Calculated properties

- niobium(IV) oxide [#14]: r2SCAN+rVV10 atomic volume 11.6 Å³/atom; vs measured: NbO2 (I41/a): volume 11.59 Å³/atom (diffraction)
- B2 H10 Li1 N2 Na1 [#2]: HSE06 calculated energy gap 5.53 eV
- magnesium hafnate [#148], (10-14) surface plane, terminated by a half layer of O over 2 O and MgHf: r2SCAN displacement of surface oxygen atoms away from the middle of the slab -0.06 Å
- Fe1 Ga1 Li1 Nb1 [#216]: PBEsol density 7.30 g/cc, formation energy with respect to competing phases 98 meV atom⁻¹, N(EF) 0.47 per eV per atom
- CaPt3As [I4mm]: r2SCAN B0 147 GPa
- Zr2CuAl [P4/mmm]: r2SCAN imaginary dielectric function ε2 (interband only) at 3 eV 14, imaginary dielectric function ε2 (interband only) at 5 eV 8.9
- rosiaite-type calcium metaantimonate: r2SCANh calculated direct band gap 5.04 eV, calculated fundamental gap including spin–orbit effects 4.69 eV, density 5.28 g/cc, formation energy with respect to competing phases -77 meV atom⁻¹; vs measured: band gap 3.6 eV (layered structure)
- GaAl2N3 [Cm]: Boltzmann equation in r2SCAN fraction of the phonon thermal conductivity carried by interband tunneling at room temperature (r2SCAN BTE) 0.10 %, r2SCAN Boltzmann-transport lattice thermal conductivity anisotropy (highest/lowest direction) at room temperature 1.48, 300 K lattice thermal conductivity (LTC) in the lowest-κ direction from r2SCAN Boltzmann transport calculations 105.78 W/m·K, mean relative phonon linewidth at room temperature (r2SCAN) 0.3 %, lattice thermal conductivity (κxx + κyy + κzz)/3 at room temperature (r2SCAN, BTE) 129.26 W/m·K
- PdNiO2 [R-3m], -0.5% biaxial strain in the (0001) plane: PBEsol minimum optical phonon frequency ω_min at the Γ point (imaginary modes negative) 148.5 cm⁻¹
- BaPdTeO6 [P312]: r2SCAN (remark: signs depend on the cell's orientation) electronic contribution to the Pockels coefficient r22 -1.75 pm/V, electronic contribution to the Pockels coefficient r41 0.00 pm/V
- Ag2 In2 Se3 Te1 [#5]: r2SCAN+rVV10 atomic volume 29.0 Å³/atom
- Sc5Co6Al [Cmmm]: r2SCAN Al-site Vzz 0.41 ×10²¹ V/m², EFG asymmetry parameter η at the Al site 0.46, modulus of the aluminum nuclear quadrupole coupling e²Qq/h 1.44 MHz, highest ν_NQR(Al) 0.415 MHz